DFT (PBEsol) run on trigonal Al2B2P3As in P3m1, +3% shear deformation between [0001] and [11-20] finished: electronic density of states near the Fermi level (within about 0.2 eV) = 0.086 states/eV per atom, energy difference ΔE with respect to the unstrained lattice = 1.767 meV/atom, stress in shear = 1.161 GPa
r2SCAN+rVV10 with HSE06 band edges run on orthorhombic AlInN2(100) [wurtzite (11-20)] on trigonal La2O2S(01-11) finished: VBM of AlInN2 relative to La2O2S = 0.37 eV, CBM of AlInN2 relative to La2O2S = -1.20 eV
DFT (PBEsol) run on BeOsGe in I4mm finished: elastic stiffness c33 = 472.0 GPa, elastic stiffness c44 = 186.3 GPa, isotropic Poisson ratio (VRH) = 0.206, longitudinal wave velocity of the polycrystalline aggregate = 6.056 km s⁻¹, S-wave velocity of the polycrystalline material = 3.686 km s⁻¹, Debye temperature (elastic) = 528.9 K
r2SCAN meta-GGA run on trigonal intermetallic Mn4Co4Ni in P-3m1 finished: density = 7.70 g/cc, energy relative to competing phases = 226 meV/atom, cohesive energy = 4.04 eV atom⁻¹, N(EF) = 0.59 per eV per atom
r2SCAN+rVV10 run on orthorhombic praseodymium indium chloride PrIn2Cl5 in Pnma finished: frequency of the highest phonon mode = 252 1/cm, zone-center wavenumber νLO of the highest longitudinal mode = 252 1/cm, mean phonon frequency = 116 1/cm, Debye temperature θD from the average phonon frequency = 222 K, maximum phonon gap width Δω_max = 0 1/cm, zero-point vibrational energy (ZPVE) = 21.5 meV/atom
r2SCAN+U run on monoclinic strontium manganese oxide Sr7Mn4O15 in P2_1/c finished: u_rms(O) along a at 298 K = 0.087 Å, rms vibrational amplitude of O in the b direction at 298 K = 0.091 Å, u_rms,∥c(O, 298 K) = 0.085 Å
r2SCAN shifted to the HSE06 gap run on hexagonal silver iridium sulfide AgIrS2 in P6_3/mmc finished: theoretical absorption edge offset above Eg = 0.30 eV, direct-transition absorption onset at α = 10 × 10⁴ cm⁻¹ = 2.34 eV, α at 589 nm (direct transitions only) = 0.00 per μm, ideal PCE at 0.5 μm absorber thickness (direct transitions only) = 16.5 %
AM05 run on trigonal silver aluminum sulfide AgAlS2 in P3m1, C-for-S substitution (CS) (4-fold site), 1/18 substitution finished: theoretical width of the largest electronic gap close to EF = 1.123 eV, theoretical electronic gap between occupied and empty levels = 0.000 eV [expt.: undoped AgAlS2 (I-42d): band gap 3.13 eV (single crystal, room-temperature gap)]
r2SCAN+rVV10 with HSE06 band edges run on monolayer BiOBr on ZrSiSe (remark: this method failed a lab check: a barrier's change between two contacts, against spectra) finished: Schottky barrier Φp = 3.04 eV
SevenNet-0 (machine-learned potential) run on hexagonal perovskite Ba5Ta4O15, Sc-for-Ba substitution (ScBa) (site 1 of 3), 1/5 substitution finished: energy of substitution = 1.3 eV
DD-RSH-CAM run on monoclinic Sb2(SO4)3 in P2_1/c, F-for-O substitution (FO), site multiplicity 4, Wyckoff letter e, coordinates 0.09 0.55 0.24 finished: trap level Et − Ev (1+/1-) = 4.14 eV, trap depth Ec − Et (1+/1-) = 3.09 eV
r2SCAN meta-GGA run on rhombohedral hafnium aluminum carbide Hf2AlC in R-3m finished: N(EF) including spin-orbit coupling = 0.25 per eV per atom, binding energy per atom relative to free atoms (SOC included) = 6.55 eV atom⁻¹